{"compound": "fergusonite lanthanum niobate", "space_group": "C2/c", "system": "Se replacing O (site 2 of 2), on 1 of 16 sublattice sites", "method": "PBEsol", "calculated maximum gap around the Fermi energy [eV]": 2.270, "calculated energy gap between occupied and unoccupied states [eV]": 2.270, "lab value": "undoped LaNbO4 (monoclinic fergusonite, C2/c): band gap = 4.35 eV (powder, UV-vis diffuse reflectance)"}
{"compound": "monoclinic CdSnZnO3", "space_group": "P21/m", "method": "HISS", "calculated maximum gap around the Fermi energy [eV]": 2.251, "calculated energy gap between occupied and unoccupied states [eV]": 2.251}
{"compound": "orthorhombic CsCeCuS3", "space_group": "Cmcm", "method": "HSE06", "calculated maximum gap around the Fermi energy [eV]": 1.899, "calculated energy gap between occupied and unoccupied states [eV]": 1.899}
{"compound": "orthorhombic InGa3PSb3", "space_group": "Amm2", "system": "S replacing Sb (next to 3 Ga and 1 In), on 1 of 12 sublattice sites", "method": "HSE06", "calculated maximum gap around the Fermi energy [eV]": 0.329, "calculated energy gap between occupied and unoccupied states [eV]": 0.000}
{"compound": "orthorhombic CdZnS2", "space_group": "Pmm2", "system": "As replacing S (next to 4 Cd), on 1 of 12 sublattice sites", "method": "M06-SX", "calculated maximum gap around the Fermi energy [eV]": 1.372, "calculated energy gap between occupied and unoccupied states [eV]": 0.000}
{"compound": "rhombohedral SnGe2Si3N8", "space_group": "R-3m", "method": "HSE06", "calculated maximum gap around the Fermi energy [eV]": 3.357, "calculated energy gap between occupied and unoccupied states [eV]": 3.357}
{"compound": "orthorhombic Mg2AsN3", "space_group": "Cmc21", "system": "P replacing N (next to 1 As), on 1 of 24 sublattice sites", "method": "r²SCAN+rVV10", "calculated maximum gap around the Fermi energy [eV]": 2.772, "calculated energy gap between occupied and unoccupied states [eV]": 2.772}
{"compound": "gamma-gallium(II) selenide", "space_group": "R3m", "system": "vanadium replacing Ga (site 2 of 2), V doping level: 12.5%", "method": "B3LYP", "calculated maximum gap around the Fermi energy [eV]": 1.954, "calculated energy gap between occupied and unoccupied states [eV]": 1.954, "total magnetization of the cell [μ_B]": 2, "maximum spin magnetic moment on a single atom [μ_B]": 1.923, "lab value": "undoped GaSe (R3m): band gap = 2.01 eV (295 K, photoluminescence peak)"}
{"compound": "orthorhombic Ga2TaSbO8", "space_group": "Cmmm", "method": "PBEsol", "calculated maximum gap around the Fermi energy [eV]": 1.628, "calculated energy gap between occupied and unoccupied states [eV]": 1.628}
{"compound": "rhombohedral Na2SiTeO6", "space_group": "R3", "system": "F replacing O (4-fold site), on 1 of 24 sublattice sites", "method": "r2SCAN", "calculated maximum gap around the Fermi energy [eV]": 1.748, "calculated energy gap between occupied and unoccupied states [eV]": 0.853}
{"compound": "tetragonal YBiV2O8", "space_group": "I-4m2", "method": "GW (G0W0@r²SCAN)", "calculated maximum gap around the Fermi energy [eV]": 4.730, "calculated energy gap between occupied and unoccupied states [eV]": 4.730, "lab value": "Bi0.5Y0.5VO4 (alloy, I41/amd): band gap = 2.7 eV (diffuse reflectance onset)"}
{"compound": "trigonal GaAlN2", "space_group": "P3m1", "system": "Si replacing N (site 7 of 8), Si doping level: 4.17%", "method": "HSE06", "calculated maximum gap around the Fermi energy [eV]": 1.269, "calculated energy gap between occupied and unoccupied states [eV]": 0.000, "maximum spin magnetic moment on a single atom [μ_B]": 0.197}
{"compound": "hexagonal Ca2NI", "space_group": "P63/mmc", "system": "Sr replacing Ca, on 1 of 16 sublattice sites", "method": "HSE06", "calculated maximum gap around the Fermi energy [eV]": 3.380, "calculated energy gap between occupied and unoccupied states [eV]": 3.380}
{"compound": "tetragonal CsF2", "space_group": "I4/mmm", "system": "K replacing Cs, on 1 of 18 sublattice sites", "method": "r2SCAN", "calculated maximum gap around the Fermi energy [eV]": 1.940, "calculated energy gap between occupied and unoccupied states [eV]": 1.940}
{"compound": "triclinic Cd3Zn5Te8", "space_group": "P1", "system": "As replacing Te (site 7 of 8), on 1 of 16 sublattice sites", "method": "PBEsol", "calculated maximum gap around the Fermi energy [eV]": 0.729, "calculated energy gap between occupied and unoccupied states [eV]": 0.000}
{"compound": "orthorhombic LaSc2BiO6", "space_group": "Pmm2", "method": "PBEsol", "calculated maximum gap around the Fermi energy [eV]": 3.064, "calculated energy gap between occupied and unoccupied states [eV]": 3.064}